Calculated properties

Q: What does r2SCAN give for AlNb4O10 (P4_2/mnm) (remark: the magnetic order is undecided)?
A: The largest atomic moment is 0.21 μB, the magnetisation is 0.07 T, the size of the spin polarisation at Fermi level is 86 % and the lead of parallel spins over the best other order is 0.0 meV per magnetic atom.

Task: estimate the r²SCANh result for Li2VO3 (C2/m).
Answer: net moment 0.00 μB per atom

Q: What does PBEsol give for Mg2Y2O5 (P6_3/mmc) (using the Mg2Sc2O5 cell parameters)?
A: The mean electron mass is 0.57 electron masses.

Task: estimate the r2SCAN result for 10H-zinc sulfide(21-30) (top layer ZnS (out of Zn3S3), then a half layer of Zn4S4, Zn2S2 (out of Zn3S3) and Zn3S3, from the bulk band edges).
Answer: surface ionization energy 6.34 eV
As measured, ZnS (phase not stated) has a surface ionisation energy of 7.5 eV (photothreshold).

Q: What does r2SCAN give for Ir7Cd (Fm-3m) (remark: doubtful)?
A: The density of states within about 0.2 eV of the Fermi level is 0.722 states/eV per atom.

Task: estimate the r2SCAN result for Sr5CaAg6 (Immm).
Answer: states at the Fermi level 0.83 per eV per atom

Task: estimate the PBEsol result for epsilon-FeSi (P213) (remark: without LO-TO splitting).
Answer: top optical phonon 481 cm⁻¹
In experiments on FeSi (P213), the highest zone-centre phonon is 436 cm⁻¹ (cubic B20, Raman scattering).

Task: estimate the HSE06 with spin–orbit coupling result for conduction electrons in BeSnN2 (Pna2_1).
Answer: highest power factor over relaxation time (300 K) 2.0 ×10¹⁰ W/(m K² s), highest power factor over relaxation time (600 K) 5.5 ×10¹⁰ W/(m K² s) and highest power factor over relaxation time (900 K) 9.9 ×10¹⁰ W/(m K² s)